{"compound": "(112̄0)-oriented PtCoIr₂ surface", "space_group": "No. 160", "system": "d_slab = 6.7 Å", "method": "hybrid DFT (HSE06)", "remark": "doubtful", "electron work function [eV]": 4.65}
{"compound": "InTlCl₂", "space_group": "No. 123", "method": "r²SCAN+rVV10", "modulus of rigidity [GPa]": 11, "Young's modulus [GPa]": 29}
{"compound": "HgGeSe", "space_group": "No. 156", "system": "n-type conduction", "method": "HSE06 with spin–orbit coupling", "maximum PF/τ at 300 K [×10¹⁰ W/(m K² s)]": 10, "maximum PF/τ at 600 K [×10¹⁰ W/(m K² s)]": 29, "maximum PF/τ at 900 K [×10¹⁰ W/(m K² s)]": 61}
{"compound": "ordered In₀.₂₅Ga₀.₇₅Te₀.₂₅Se₀.₇₅", "space_group": "No. 1", "system": "neutral V_Ga (site 1 of 6), 32-site supercell, all Δμ = 0 relative to the elemental phases", "method": "rVV10", "remark": "doubtful", "ΔEf [eV]": 1.80}
{"compound": "RuBa₃O₆", "space_group": "No. 12", "method": "DFT (r2SCAN)", "remark": "has imaginary modes; without LO-TO splitting", "highest-frequency Γ mode without LO–TO splitting [cm-1]": 704}
{"compound": "(100)-oriented ordered Hg₀.₂Zn₀.₈S₀.₂Te₀.₈ surface", "space_group": "No. 44", "system": "d_slab = 8.5 Å", "method": "DFT (LDA)", "surface IP [eV]": 5.53}
{"compound": "CrCo₃N₄", "space_group": "No. 121", "method": "hybrid DFT (HSE06)", "calculated energy gap for one spin direction [eV]": 0.46}
{"compound": "(010)-oriented Ga₃Y₁₄NaS₁₂ surface", "space_group": "No. 8", "method": "DFT (r2SCAN)", "electron work function [eV]": 2.89}
{"compound": "Al₆CuAg", "space_group": "No. 225", "method": "hybrid DFT (HSE06)", "lowest q = 0 optical phonon frequency ν_opt (minus sign if imaginary) [cm-1]": 58.86}
{"compound": "SnTi₂CaO₆", "space_group": "No. 38", "system": "p-type transport", "method": "HSE06 with spin–orbit coupling", "Seebeck coefficient S at T = 600 K and doping concentration 1e+18 cm⁻³ [μV/K]": 651, "Seebeck coefficient S at T = 600 K and doping concentration 1e+19 cm⁻³ [μV/K]": 453, "Seebeck coefficient S at T = 600 K and doping concentration 1e+20 cm⁻³ [μV/K]": 258, "Seebeck coefficient S at T = 600 K and doping concentration 1e+21 cm⁻³ [μV/K]": 92}
{"compound": "monoclinic W₂ErKO₈", "method": "DFT (r2SCAN)", "energy separation ΔE to the next valence band [eV]": 0.01}
{"compound": "ordered Ga₀.₅Al₀.₅PS₄", "space_group": "No. 16", "method": "r²SCAN+rVV10", "remark": "without LO-TO splitting", "highest-frequency Γ mode without LO–TO splitting [cm-1]": 595}
{"compound": "CdAg₂SiSe₃S", "space_group": "No. 8", "system": "V_S", "method": "r²SCAN+rVV10 with HSE06 band edges", "unpaired electron count at charge +2": 0.00, "unpaired electron count at charge 0": 0.00, "unpaired electron count at charge -1": 1}
{"compound": "Fd3̄m ZnAl₂S₄(100)/R3̄m NaScO₂(101̄4) heterointerface", "method": "r²SCAN+rVV10 with HSE06 band edges", "valence band offset of ZnAl₂S₄ with respect to NaScO₂ [eV]": 0.855, "conduction band offset of ZnAl₂S₄ with respect to NaScO₂ [eV]": -1.52}
{"compound": "(110)-oriented SnZrPd₂ surface", "space_group": "No. 225", "system": "SnZrPd2-terminated, with SnZrPd2 beneath", "method": "DFT (r2SCAN)", "electron work function [eV]": 4.12}
{"compound": "PaNaRb₂Se₄", "space_group": "No. 10", "method": "r²SCAN+rVV10", "barycentre of the filled part of the Se 4p band referenced to the valence band edge Ev [eV]": -1.40}
{"compound": "Pt₂Y₅", "space_group": "No. 15", "method": "DFT (r2SCAN)", "Y–Pt nearest-neighbor distance [angstrom]": 2.79}
{"compound": "C₈H₁₆N₂O₈S₂", "space_group": "No. 2", "system": "3 GPa", "method": "r²SCAN+D3(BJ)", "remark": "doubtful", "reciprocal of the direction-averaged inverse hole effective mass [m₀]": 6.094}
{"compound": "SnMnCs₂Te₄", "space_group": "No. 70", "method": "r²SCAN+rVV10", "mean atomic volume [A^3/atom]": 41.0, "observed": "volume 41.67 Å³/atom (diffraction)"}
{"compound": "Th₃CeCa₄As₈", "space_group": "No. 166", "method": "r²SCAN+rVV10", "principal EFG component Vzz at the Th site [×10²¹ V/m²]": 7.05, "(Vxx − Vyy)/Vzz at the Th site": 0.07, "unsigned quadrupole coupling constant (QCC) of Th [MHz]": 530, "Th NQR frequency ν_NQR (highest line) [MHz]": 159}
{"compound": "VCo5Ga4", "space_group": "P4/mmm", "method": "DFT (r2SCAN)", "relative change in magnetic moment per unit volumetric strain, (dM/M)/(dV/V)": 1.85, "modulus of hydrostatic compression [GPa]": 184}
{"compound": "SnNi₂Pr₂", "space_group": "No. 71", "method": "DFT (r2SCAN)", "compression modulus [GPa]": 82}
{"compound": "(101̄2)-oriented Sn₁₁InMn₁₂Tm₂ surface", "space_group": "No. 187", "method": "DFT (r2SCAN)", "E_surf [J m-2]": 0.93}
{"compound": "ZrF₄", "space_group": "No. 2", "method": "DFT (r2SCAN)", "lattice vibrational free energy at 50 K [meV per atom]": 56, "lattice vibrational free energy at 100 K [meV per atom]": 55, "lattice vibrational free energy at 200 K [meV per atom]": 44, "lattice vibrational free energy at 298 K [meV per atom]": 26, "lattice vibrational free energy at 600 K [meV per atom]": -68, "lattice vibrational free energy at 1000 K [meV per atom]": -251}